Calculated properties

ZrRh₂IrB [P4/mmm, no. 123]
functional: r²SCAN
intensity reflection coefficient at 450 nm: 58 %
intensity reflection coefficient at 550 nm: 46 %
intensity reflection coefficient at 633 nm: 42 %
intensity reflection coefficient at 650 nm: 42 %

C4H12CoO9 [Cc]
functional: r2SCAN+U+rVV10
B/G ratio: 1.85
longitudinal sound velocity vL: 4.63 km s⁻¹
transverse elastic wave velocity vt: 2.59 km s⁻¹
mean sound speed: 2.88 km s⁻¹
characteristic Debye temperature Θ: 423 K
minimum lattice thermal conductivity: 1.3 W/mK

In₂Te₅(I), calculated at 600 K
functional: r2SCAN+rVV10
heat-carrier mean free path (median): 9.5 nm
median heat-carrier speed: 1.2 km s⁻¹
median lifetime of the phonons responsible for heat conduction: 8.8 ps

WReS₃Te [P3m1, no. 156]
functional: HSE06+D3(BJ)
remark: without LO-TO splitting
highest-frequency Γ mode without LO–TO splitting: 459 cm^-1

C₂As₂F₁₂N₂Te₄ [P2₁/c, no. 14], pressurized to 8 GPa
functional: BEEF-vdW
electron effective mass m*: 0.70 m₀

CuGaCl₄ [P4̄2c, no. 112]
functional: r²SCAN
r2SCAN high-frequency relative permittivity: 3.31

Co₂PdTe₄ [Fd3̄m, no. 227]
functional: r²SCAN
real part of the dielectric function at 633 nm: 5.0
Im(ε) at 633 nm: 18

ScRu₂ [Fd3̄m, no. 227]
functional: PBEsol+DMFT
max. long-lived d moment (PM state): 0.148 μB
maximum instantaneous local moment of a d shell: 1.547 μB
mass enhancement m*/m: 1.220

Y₆Sb₃As₂Se [C2/m, no. 12]
functional: r2SCAN+rVV10
ωp: 3.13 eV
Fermi velocity vF (rms): 7.38 ×10⁵ m/s
resistivity–mean free path product (ρλ): 37.6 ×10⁻¹⁶ Ω m²
minimum plasma energy ħω_p: 2.93 eV
highest plasma frequency ωp in any direction: 3.26 eV
electrical resistivity times electron mean free path (ρ·λ) for transport along the best axis: 34.3 ×10⁻¹⁶ Ω m²

cubic BAs, holes in the valence band
functional: HSE06 with spin–orbit coupling
900 K Seebeck coefficient when doped to 1e+18 carriers per cubic centimeter: 610 μV K⁻¹
900 K Seebeck coefficient when doped to 1e+19 carriers per cubic centimeter: 413 μV K⁻¹
900 K Seebeck coefficient when doped to 1e+20 carriers per cubic centimeter: 229 μV K⁻¹
900 K Seebeck coefficient when doped to 1e+21 carriers per cubic centimeter: 89 μV K⁻¹

PdPtCu₆ [P4/mmm, no. 123]
functional: r²SCAN
remark: metallic, and in good metals electrons carry most of the heat
κe (Wiedemann–Franz, 300 K): 220 W/mK
B/G ratio: 3.12
longitudinal sound velocity vL: 4.74 km s⁻¹
transverse elastic wave velocity vt: 2.25 km s⁻¹
mean sound speed: 2.53 km s⁻¹
characteristic Debye temperature Θ: 325 K
minimum lattice thermal conductivity: 0.96 W/mK

Li₂GdScF₈ [I4̄, no. 82]
functional: r2SCAN shifted to the HSE06 gap
static index of refraction (electronic only): 1.51
ε∞: 2.27
index of refraction n for 589 nm light: 1.51
double refraction at long wavelengths: 0.011
Δn(589 nm): 0.011
Abbe no.: 95

BaAg₂SnS₄ [I222, no. 23]
functional: phonons at Γ and the response to a field (r2SCAN+rVV10)
εs (AMSET input): 11.5
effective polar phonon energy: 23 meV

SrHg2O2Cl2 [P21/c], Sr vacancy
functional: HSE
charge-state transition level (−2/0) referenced to the VBM: 1.44 eV
charge-state transition level (−2/0) under the CBM: 1.64 eV

K₄In₃RuO₈ [R3̄m, no. 166]
functional: r²SCAN
effective mass of electrons in the (001) plane: 7.3 m₀
c-axis electron effective mass: 16 m₀

Ba3Ga2Sn2 [Immm]
functional: r²SCAN
formation energy per atom: -0.74 eV per atom

Pb₈O₅(PO₄)₂ [C2/m, no. 12]
functional: r2SCAN+rVV10
E_above_hull: 0.0 meV/atom
cohesive energy of the solid: 4.75 eV per atom
volumetric mass density: 8.38 g/cm3
ΔEf with SOC: -1.662 eV per atom

Ta₃In [P4/mmm, no. 123]
functional: GGA-PBEsol
min. optical phonon freq. at Γ (imag. as negative): 110.4 cm^-1
phonon-limited basal-plane resistivity at 300 K: 22.25 uOhm cm
ρc (phonon-limited, 300 K): 42.82 uOhm cm
EPC constant λ: 0.303
mean free path le of conduction electrons at 300 K: 6.548 nm

Tl₂AlF₅ [P4/mmm, no. 123]
functional: r²SCAN
atomic volume: 18.2 Å³/atom
lab value: Tl2AlF5 (Cmcm): volume 19.32 Å³/atom (diffraction)

Hf2GaAl [P4/mmm]
functional: r²SCAN
formation energy per atom: -0.41 eV per atom

MgAu₂O₄ [C222₁, no. 20]
functional: r²SCAN
atomic volume: 12.4 Å³/atom

amorphous SnO2, interstitial O, mean over sites
functional: HSE
remark: this method failed its lab check; a learned potential made the glass; often metastable
charge-state transition level (−1/0) referenced to the VBM: 2.39 eV
charge-state transition level (−1/0) under the CBM: -0.08 eV

Rb2Tl2ZnF6 [C2/m]
functional: r²SCAN
electron density-of-states effective mass: 1.4 m₀
effective conduction band density of states (300 K): 4.3e+19 cm⁻³
gap to the next-higher conduction band: 0.74 eV
valence-band hole effective mass: 3.0 m₀
valence band DOS mass: 6.8 m₀
valence band effective density of states Nv at 300 K: 4.5e+20 cm⁻³

K₂Cd₂O₃ [P2₁/c, no. 14], holes in the valence band
functional: r2SCAN with spin–orbit coupling
remark: The undoped crystal's own electrons and holes change the coefficient by 10 μV/K or more up to 10¹⁸ per cm³ at 900 K, and the second set's often at heavier doping and lower temperature too. Those values hang on the gap, and on giving electrons and holes the same relaxation time. r2SCAN usually makes a gap too narrow. HSE06 gives these bands a gap of 1.93 eV
(S²σ/τ)_max at T = 300 K: 11 ×10¹⁰ W/(m K² s)
(S²σ/τ)_max at T = 600 K: 20 ×10¹⁰ W/(m K² s)
(S²σ/τ)_max at T = 900 K: 23 ×10¹⁰ W/(m K² s)